DFT results

With r²SCAN, we obtain for cubic scandium sesquioxide (Sc2O3) an equilibrium volume at 300 K of 12.02 Å^3/atom, a density at 300 K of 3.81 g/cm^3, a bulk modulus without zero-point or thermal effects of 182 GPa, a bulk modulus B at 0 K of 177 GPa, a bulk modulus B at 300 K of 175 GPa and a C$_{p}$(300 K) of 95.5 J/(mol K). In the lab, Sc2O3 (Ia-3) shows a volume of 11.92 Å³/atom (diffraction), a density of 3.864 g/cm³ (body-centred cubic), a bulk modulus of 198 GPa (single crystal, equation of state) and a heat capacity of 94 J/(mol K) (cubic).
Calculations on lanthanum stannate pyrochlore (La2Sn2O7) with r²SCAN yield an equilibrium volume at 300 K of 14.17 Å^3/atom, a density at 300 K of 6.68 g/cm^3, a bulk modulus without zero-point or thermal effects of 173 GPa, a bulk modulus B at 0 K of 169 GPa, a bulk modulus B at 300 K of 167 GPa and a C$_{p}$(300 K) of 222 J/(mol K). Experimentally, La2Sn2O7 (Fd-3m) has a bulk modulus of 190 GPa (polycrystal, ultrasonic resonance).
Calculations on Cr$_{3}$Ga [Pm$\bar{3}$n, cubic] with r²SCAN yield an equilibrium volume at 300 K of 14.55 Å^3/atom, a density at 300 K of 6.44 g/cm^3, a bulk modulus without zero-point or thermal effects of 91 GPa, a bulk modulus B at 0 K of 90 GPa, a bulk modulus B at 300 K of 87 GPa and a C$_{p}$(300 K) of 96.0 J/(mol K). In experiments on it, the volume is 12.58 Å³/atom (diffraction).
Calculations on InAlP$_{2}$ [I$\bar{4}$2d, tetragonal] with r²SCAN yield an equilibrium volume at 300 K of 23.07 Å^3/atom, a density at 300 K of 3.67 g/cm^3, a bulk modulus without zero-point or thermal effects of 79 GPa, a bulk modulus B at 0 K of 78 GPa, a bulk modulus B at 300 K of 77 GPa and a C$_{p}$(300 K) of 86.4 J/(mol K).
With r²SCAN, we obtain for calcium ferrite-type magnesium aluminium oxide (MgAl2O4) an equilibrium volume at 300 K of 8.68 Å^3/atom, a density at 300 K of 3.89 g/cm^3, a bulk modulus without zero-point or thermal effects of 215 GPa, a bulk modulus B at 0 K of 208 GPa, a bulk modulus B at 300 K of 205 GPa and a C$_{p}$(300 K) of 120.4 J/(mol K). In the lab, MgAl2O4 (Pnma) shows a bulk modulus of 213 GPa (calcium ferrite type, equation-of-state fit, K' fixed to 4). In the lab, MgAl2O4 (Fd-3m) shows a volume of 9.45 Å³/atom (diffraction). In the lab, MgAl2O4 (spinel) shows a density of 3.6 g/cm³ (polycrystal, true density of electrofused product, pores excluded). In the lab, MgAl2O4 (spinel, Fd-3m) shows a heat capacity of 113 J/(mol K).
Calculations on monoclinic GaAlO3 [C2/m] with r²SCAN yield an equilibrium volume at 300 K of 9.93 Å^3/atom, a density at 300 K of 4.84 g/cm^3, a bulk modulus without zero-point or thermal effects of 192 GPa, a bulk modulus B at 0 K of 188 GPa, a bulk modulus B at 300 K of 187 GPa and a C$_{p}$(300 K) of 86.0 J/(mol K).
Calculations on rock-salt zirconium(III) nitride (ZrN) [Fm$\bar{3}$m, cubic] with r²SCAN yield an equilibrium volume at 300 K of 12.17 Å^3/atom, a density at 300 K of 7.18 g/cm^3, a bulk modulus without zero-point or thermal effects of 262 GPa, a bulk modulus B at 0 K of 257 GPa, a bulk modulus B at 300 K of 254 GPa and a C$_{p}$(300 K) of 40.8 J/(mol K). In experiments on it, the volume is 11.99 Å³/atom (diffraction), the density is 7.3 g/cm³ (B1, X-ray), the bulk modulus is 248 GPa and the heat capacity is 39.6 J/(mol K) (rock salt).
Calculations on HoNiC$_{2}$ [Amm2, orthorhombic] with r²SCAN yield an equilibrium volume at 300 K of 11.98 Å^3/atom, a density at 300 K of 8.58 g/cm^3, a bulk modulus without zero-point or thermal effects of 164 GPa, a bulk modulus B at 0 K of 160 GPa, a bulk modulus B at 300 K of 157 GPa and a C$_{p}$(300 K) of 76.8 J/(mol K). Experimentally, it has a volume of 11.90 Å³/atom (diffraction).
With r2SCAN+U, we obtain for rhombohedral perovskite lanthanum orthochromite (LaCrO3) an equilibrium volume at 300 K of 11.89 Å^3/atom, a density at 300 K of 6.67 g/cm^3, a bulk modulus without zero-point or thermal effects of 192 GPa, a bulk modulus B at 0 K of 187 GPa, a bulk modulus B at 300 K of 184 GPa and a C$_{p}$(300 K) of 99.5 J/(mol K). As measured, it has a volume of 11.79 Å³/atom (diffraction). As measured, LaCrO3 (Pnma) has a bulk modulus of 188 GPa (high-pressure neutron powder diffraction at room temperature) and a heat capacity of 110.53 J/(mol K) (300 K). As measured, LaCrO3 (perovskite, Pnma) has a density of 6.773 g/cm³ (from unit-cell volume).
Calculations on YAB (yttrium aluminium borate) (YAl3(BO3)4) with r²SCAN yield an equilibrium volume at 300 K of 9.09 Å^3/atom, a density at 300 K of 3.70 g/cm^3, a bulk modulus without zero-point or thermal effects of 196 GPa, a bulk modulus B at 0 K of 190 GPa, a bulk modulus B at 300 K of 189 GPa and a C$_{p}$(300 K) of 294 J/(mol K). In experiments on it, the volume is 9.02 Å³/atom (diffraction), the density is 3.72 g/cm³ (huntite type, single crystal) and the heat capacity is 274 J/(mol K) (single crystal, 298 K).
Calculations on breathing pyrochlore CuInCr$_{4}$Se$_{8}$ with r²SCAN yield an equilibrium volume at 300 K of 21.71 Å^3/atom, a density at 300 K of 5.56 g/cm^3, a bulk modulus without zero-point or thermal effects of 76 GPa, a bulk modulus B at 0 K of 74 GPa, a bulk modulus B at 300 K of 72 GPa and a C$_{p}$(300 K) of 332 J/(mol K).
Calculations on pyrochlore Ca$_{2}$Ru$_{2}$O$_{7}$ with r²SCAN yield an equilibrium volume at 300 K of 12.18 Å^3/atom, a density at 300 K of 4.89 g/cm^3, a bulk modulus without zero-point or thermal effects of 168 GPa, a bulk modulus B at 0 K of 164 GPa, a bulk modulus B at 300 K of 162 GPa and a C$_{p}$(300 K) of 219 J/(mol K).
With r²SCAN, we obtain for Y$_{2}$Al$_{3}$Si$_{2}$ [C2/m, monoclinic] an equilibrium volume at 300 K of 19.29 Å^3/atom, a density at 300 K of 3.87 g/cm^3, a bulk modulus without zero-point or thermal effects of 91 GPa, a bulk modulus B at 0 K of 89 GPa, a bulk modulus B at 300 K of 87 GPa and a C$_{p}$(300 K) of 161.7 J/(mol K). As measured, it has a volume of 19.11 Å³/atom (293 K, diffraction).